Within GGA-PBEsol, cubic MgBa3O in Pm-3m, No. 221 is found to have a wavenumber of the lowest-lying optical phonon at the Brillouin zone centre (negative if imaginary) of 45.79 cm⁻¹, a thermodynamic Grüneisen parameter γth at 300 K of 1.766, a Cp at 300 K of 129.90 J/(mol K) and an entropy at 298.15 K of 241.10 J/(mol K). Measurements on Mg2FeH6 (Fm-3m) at ambient pressure find a linear thermal expansion coefficient of 19.5 10⁻⁶/K (powder, 295 K, high-temperature X-ray diffraction). Within GGA-PBEsol, cubic dimagnesium iron hexahydride (Mg2FeH6) in Fm-3m, No. 225 (5 GPa) is found to have a wavenumber of the lowest-lying optical phonon at the Brillouin zone centre (negative if imaginary) of 248.2 cm⁻¹, a direction-averaged CLTE at 300 K of 13.01 ppm/°C, a thermodynamic Grüneisen parameter γth at 300 K of 1.483, a Cp at 300 K of 100.89 J/(mol K) and an entropy at 298.15 K of 80.640 J/(mol K). Lu3Al in Pm-3m was studied in GGA-PBEsol, where its wavenumber of the lowest-lying optical phonon at the Brillouin zone centre (negative if imaginary) equals 95.43 cm⁻¹, its direction-averaged CLTE at 300 K equals 12.55 ppm/°C, its thermodynamic Grüneisen parameter γth at 300 K equals 1.307, its Cp at 300 K equals 100.72 J/(mol K) and its entropy at 298.15 K equals 175.04 J/(mol K). When AgTlTe (Pnma) is measured, the standard entropy is 178.7 J/(mol K) (298 K, EMF). AgTlTe in Pnma was studied in GGA-PBEsol, where its wavenumber of the lowest-lying optical phonon at the Brillouin zone centre (negative if imaginary) equals 24.43 cm⁻¹, its direction-averaged CLTE at 300 K equals 22.52 ppm/°C, its thermodynamic Grüneisen parameter γth at 300 K equals 2.014, its Cp at 300 K equals 76.98 J/(mol K) and its entropy at 298.15 K equals 170.46 J/(mol K). Within r²SCAN, rhombohedral HgMgO2 in R-3m, No. 166 is found to have a wavenumber of the lowest-lying optical phonon at the Brillouin zone centre (negative if imaginary) of 129.5 cm⁻¹, a direction-averaged CLTE at 300 K of 10.47 ppm/°C, a linear thermal expansivity normal to the c-axis at 300 K of 13.76 ppm/°C, a linear thermal expansion coefficient parallel to the c axis at 300 K of 3.878 ppm/°C, a thermodynamic Grüneisen parameter γth at 300 K of 1.253 and a Cp at 300 K of 80.44 J/(mol K). tetragonal Al2RhRu in P4/mmm, No. 123 was studied in GGA-PBEsol, where its wavenumber of the lowest-lying optical phonon at the Brillouin zone centre (negative if imaginary) equals 152.9 cm⁻¹, its direction-averaged CLTE at 300 K equals 7.868 ppm/°C, its linear thermal expansivity normal to the c-axis at 300 K equals 7.492 ppm/°C, its linear thermal expansion coefficient parallel to the c axis at 300 K equals 8.618 ppm/°C, its thermodynamic Grüneisen parameter γth at 300 K equals 1.820 and its Cp at 300 K equals 90.44 J/(mol K). orthorhombic Sc4PSb3 in Cmmm, No. 65 was studied in PET-OMAD-S (machine-learned potential), where its wavenumber of the lowest-lying optical phonon at the Brillouin zone centre (negative if imaginary) equals 70.55 cm⁻¹, its direction-averaged CLTE at 300 K equals 13.46 ppm/°C, its thermodynamic Grüneisen parameter γth at 300 K equals 1.699, its Cp at 300 K equals 191.12 J/(mol K) and its entropy at 298.15 K equals 261.12 J/(mol K). Within PET-OMAD-S (machine-learned potential), Sc2C3N6 in C2/m is found to have a wavenumber of the lowest-lying optical phonon at the Brillouin zone centre (negative if imaginary) of 157.1 cm⁻¹, a direction-averaged CLTE at 300 K of 10.81 ppm/°C, a thermodynamic Grüneisen parameter γth at 300 K of 1.361, a Cp at 300 K of 179.1 J/(mol K) and an entropy at 298.15 K of 160.8 J/(mol K). trigonal B3P2Bi in P3m1, No. 156 was studied in r²SCAN, where its wavenumber of the lowest-lying optical phonon at the Brillouin zone centre (negative if imaginary) equals 53.08 cm⁻¹, its direction-averaged CLTE at 300 K equals 3.805 ppm/°C, its thermodynamic Grüneisen parameter γth at 300 K equals 0.741, its Cp at 300 K equals 102.48 J/(mol K) and its entropy at 298.15 K equals 100.80 J/(mol K). Within PET-OMAD-S (machine-learned potential), Heusler InCu2Zr (8 GPa) is found to have a wavenumber of the lowest-lying optical phonon at the Brillouin zone centre (negative if imaginary) of 150.2 cm⁻¹, a direction-averaged CLTE at 300 K of 11.14 ppm/°C, a thermodynamic Grüneisen parameter γth at 300 K of 2.008, a Cp at 300 K of 96.84 J/(mol K) and an entropy at 298.15 K of 139.40 J/(mol K). trigonal AlSc5N6 in P-3m1, No. 164 was studied in r²SCAN, where its wavenumber of the lowest-lying optical phonon at the Brillouin zone centre (negative if imaginary) equals 111.2 cm⁻¹, its direction-averaged CLTE at 300 K equals 7.925 ppm/°C, its thermodynamic Grüneisen parameter γth at 300 K equals 1.850, its Cp at 300 K equals 225.6 J/(mol K) and its entropy at 298.15 K equals 185.4 J/(mol K). hexagonal HfBe5 in P6/mmm, No. 191 was studied in PET-OMAD-S (machine-learned potential), where its wavenumber of the lowest-lying optical phonon at the Brillouin zone centre (negative if imaginary) equals 242.9 cm⁻¹, its direction-averaged CLTE at 300 K equals 8.450 ppm/°C, its thermodynamic Grüneisen parameter γth at 300 K equals 1.051, its Cp at 300 K equals 104.10 J/(mol K) and its entropy at 298.15 K equals 86.94 J/(mol K).